Simulation summary

zinc-blende CdTe (space group F-43m), +3% uniaxial strain along [001], other dimensions held
functional: r²SCAN
m_e*: 0.08 m0
experimental value: unstrained CdTe (F-43m): electron mass 0.11 m_e (density-of-states)

V2MoO6 (space group P21/c)
functional: r2SCAN+U
net magnetization: 0.44 μB per atom

rocksalt potassium bromide (space group Fm3̄m), under 1.5 GPa pressure
functional: GW (G0W0@LDA)
calculated direct band gap: 7.192 eV
experimental value: KBr (rock-salt, Fm-3m) at ambient pressure: band gap 7.5 eV (approximate)

KCu₂I₃ (space group Cmc2₁)
functional: r2SCAN+rVV10
ρ: 4.44 g/cm^3
decomposition energy (negative if stable): 75 meV atom⁻¹
cohesive energy of the solid: 2.88 eV/atom

BaMg₂SbAs (space group C2/m)
functional: PET-OMAD-S (machine-learned potential)
bulk modulus B: 41 GPa

TiTeI (space group P3̄m1)
functional: rev-vdW-DF2
ρ: 5.80 g/cm^3
decomposition energy (negative if stable): 73 meV atom⁻¹
DOS(E_F): 0.64 per eV per atom

TiCu₂Hg (space group Fm3̄m)
functional: r²SCAN
mean atomic volume: 14.6 A^3/atom

LaZnSb (space group P4/nmm), compare: mixture
functional: GGA-PBEsol
V_PBEsol: 25.11 A^3/atom
formation energy calculated with the PBEsol functional: -0.619 eV/atom

PbF₂ (lead(II) fluoride) (space group C2/m)
functional: GGA-PBE
ρ: 7.87 g/cm^3
decomposition energy (negative if stable): 96 meV atom⁻¹
cohesive energy of the solid: 4.03 eV/atom
experimental value: PbF2 (phase not stated): density 8.24 g/cm³ (293 K, one of two values), cohesive energy 3.53 eV per atom

ZrMnIr2 (space group Fm-3m)
functional: r²SCAN
net magnetization: 1.25 μB per atom

LuMg₂In (space group P4/mmm)
functional: r²SCAN
net magnetization: 0.00 μB per atom

CaTmBC2 (space group I4mm)
functional: r²SCAN
ρ: 5.61 g/cm^3
decomposition energy (negative if stable): 52 meV atom⁻¹

B₂AsS (space group P3̄m1)
functional: r2SCAN+rVV10
m_e*: 0.43 m0

cubic barium stannate, under 20 GPa pressure
functional: GGA-PBEsol
m_e*: 0.23 m0
experimental value: BaSnO3 (cubic perovskite, Pm-3m): electron mass 0.19 m_e (doped, film, 300 K, FTIR free carrier absorption with Hall carrier concentration)

NASICON-type sodium zirconium phosphate
functional: r2SCAN+rVV10
ρ: 3.20 g/cm^3
decomposition energy (negative if stable): -36 meV atom⁻¹
cohesive energy of the solid: 6.19 eV/atom
experimental value: density 3.22 g/cm³ (single crystal, X-ray density, X-ray diffraction)

SrMgGe₂O₆ (space group C2/m)
functional: HSE06
calculated energy gap: 5.47 eV

NaCl-type barium telluride
functional: GGA-PBEsol
bulk modulus B: 32 GPa
experimental value: bulk modulus 30.5 GPa (rock-salt)

γ-silver iodide
functional: r²SCAN
electron effective mass for density of states calculations: 0.21 m0
smallest principal value of the conduction-band effective mass tensor: 0.22 m0
heaviest principal electron mass: 0.22 m0
interband spacing to the next-higher band at the electron band edge: 4.54 eV
valence-band DOS effective mass: 2.22 m0
hole effective mass in the lightest direction: 0.86 m0
experimental value: AgI (phase not stated): electron mass 0.53 m_e (weighted average over directions)

Si₂AsP (space group Cm), 2D form, number of layers: 2
functional: PBE+D3(BJ)
remark: doubtful
cleavage energy E_cl: 0.44 J m⁻²

CaSnTe₂ (space group P4/mmm)
functional: r2SCAN+rVV10
ρ: 5.37 g/cm^3
decomposition energy (negative if stable): 14 meV atom⁻¹
cohesive energy of the solid: 3.76 eV/atom

nitratine (sodium nitrate) (space group R3̄c)
functional: r2SCAN+rVV10
bulk modulus B: 36 GPa
experimental value: bulk modulus 26.7 GPa

MnZrV₂O₈ (space group C2/m)
functional: r2SCAN+U
calculated energy gap: 2.10 eV

In₃PAs₂(100) surface (space group C2), film 12.6 angstroms in thickness
functional: SevenNet-l3i5+D3(BJ) (machine-learned potential)
surface energy: 0.72 J m⁻²

MgZnO2 (space group P-4m2), +2% biaxial strain in the (100) plane
functional: SCAN
mean atomic volume: 12.0 A^3/atom